We ran GGA-PBEsol on RbScO2 (R-3m) (remark: without LO-TO splitting) and found that its top zone-centre optical mode is 513 cm⁻¹.
We ran PET-MAD-S 1.6 (machine-learned potential) on SrMg$_5$Te$_6$ (C2/m) (remark: without LO-TO splitting) and found that its top zone-centre optical mode is 268 cm⁻¹.
When ScRhGaAl$_4$ (P4/mmm) is calculated with PET-MAD-S 1.6 (machine-learned potential) (remark: without LO-TO splitting), the top zone-centre optical mode is 360 cm⁻¹.
We ran r²SCAN on ordered YP$_{0.25}$Sb$_{0.75}$ (Cmmm) (remark: without LO-TO splitting) and found that its top zone-centre optical mode is 226 cm⁻¹.
When antifluorite Na$_2$Se is calculated with r2SCAN+rVV10 (remark: without LO-TO splitting), the top zone-centre optical mode is 183 cm⁻¹.
We ran r2SCAN+rVV10 on MoOBr$_2$I$_2$ (C2/m) (biaxially strained by +1.5% in the (001) plane) (remark: without LO-TO splitting) and found that its top zone-centre optical mode is 425 cm⁻¹.
We ran r2SCAN+U+rVV10 on Cs3CoCl5 (I4/mcm) (remark: without LO-TO splitting) and found that its top zone-centre optical mode is 318 cm⁻¹.
When Be$_2$Zn$_3$CdSe$_2$Te$_4$ (C2) (+2% uniaxial deformation along [100], cell otherwise fixed) is calculated with HSE (remark: without LO-TO splitting), the top zone-centre optical mode is 456 cm⁻¹.
We ran GGA-PBEsol on Y4Hf3ZrSb4 (C2/m) (remark: without LO-TO splitting) and found that its top zone-centre optical mode is 213 cm⁻¹.
When NdMn2O5 (Pbam) is calculated with r2SCAN+U (remark: without LO-TO splitting), the top zone-centre optical mode is 687 cm⁻¹.
We ran r²SCAN on Hg$_2$Zn$_3$S$_4$Se (I$\bar{4}$m2) (remark: without LO-TO splitting) and found that its top zone-centre optical mode is 312 cm⁻¹.
We ran PET-OMAD-S (machine-learned potential) on Cu$_2$CdTiS$_2$Se$_2$ (C2) (remark: without LO-TO splitting) and found that its top zone-centre optical mode is 399 cm⁻¹.
We ran MACE-MPA-0 (machine-learned potential) on Ni2MgSb (Fm-3m) (remark: without LO-TO splitting) and found that its top zone-centre optical mode is 257 cm⁻¹.
When HoVO4 (I41/amd) is calculated with r²SCAN (remark: without LO-TO splitting), the top zone-centre optical mode is 921 cm⁻¹. Experimentally, it has a highest zone-centre phonon of 891 cm⁻¹ (Raman).
We ran WC on In5As4Sb (I-4) (remark: without LO-TO splitting) and found that its top zone-centre optical mode is 221 cm⁻¹.
When Zn3PdAg (C2/c) (at 5 GPa) is calculated with PET-OMAD-S (machine-learned potential) (remark: without LO-TO splitting), the top zone-centre optical mode is 240 cm⁻¹.
We ran HSE on HfAl$_5$ (Cmmm) (under uniaxial strain of -1% in the [001] direction) (remark: without LO-TO splitting) and found that its top zone-centre optical mode is 330 cm⁻¹.
We ran r²SCAN on bromargyrite (AgBr) (remark: without LO-TO splitting) and found that its top zone-centre optical mode is 82 cm⁻¹. As measured, AgBr (Fm-3m) has a highest zone-centre phonon of 85 cm⁻¹ (25 K, far-infrared reflection).
We ran GGA-PBEsol on La$_2$InCuSi$_2$ (P$\bar{6}$m2) (remark: without LO-TO splitting) and found that its top zone-centre optical mode is 376 cm⁻¹.
When KZn2(HPO4)(PO4) (P-1) is calculated with r²SCAN (remark: without LO-TO splitting), the top zone-centre optical mode is 3050 cm⁻¹.
When In$_2$Al$_2$As$_3$Sb (R3m) is calculated with r²SCAN (remark: without LO-TO splitting), the top zone-centre optical mode is 361 cm⁻¹.
We ran Stillinger-Weber (force field) on Hg$_3$S$_2$Te (I$\bar{4}$m2) (remark: without LO-TO splitting) and found that its top zone-centre optical mode is 341 cm⁻¹.
We ran GGA-PBEsol on Lu$_2$Se$_3$ (R$\bar{3}$c) (remark: without LO-TO splitting) and found that its top zone-centre optical mode is 200 cm⁻¹.
When La$_2$H$_2$ClI$_3$ (P3m1) (cell parameters taken from Y$_2$H$_2$ClI$_3$) is calculated with PET-OMat-S+D3(BJ) (machine-learned potential) (remark: without LO-TO splitting), the top zone-centre optical mode is 1189 cm⁻¹.